Formula  Symmetry  Method  Bulk modulus B [GPa]  experiment
CaMg5  P6/mmm  DFT-r2SCAN  33  -
Rb3Mn2Br7  I4/mmm  DFT-r2SCAN  22  -
Sc5Co4Au  P4/mmm  DFT-r2SCAN  103  -
Cd4ZnTe5  I-4m2  PET-OMat-S+D3(BJ) (machine-learned potential)  41  -
TcSi2  I4/mmm  DFT-r2SCAN  224  -
Ti3O3N2  Cm  DFT-r2SCAN  204  -
Ti3CrIr2  Cmmm  DFT-r2SCAN  228  -
In3AlP2Sb2  Cm  PET-MAD-S 1.6+D3(BJ) (machine-learned potential)  57  -
NbPt2  Immm  DFT-r2SCAN  264  -
Ag2GeP2  I-42d  DFT-r2SCAN  85  -
marcasite osmium dinitride  -  PET-OMat-S (machine-learned potential)  353  bulk modulus = 358 GPa (synchrotron XRD in diamond-anvil cell)
Ba2AgAs  R-3m  r2SCAN+rVV10  24  -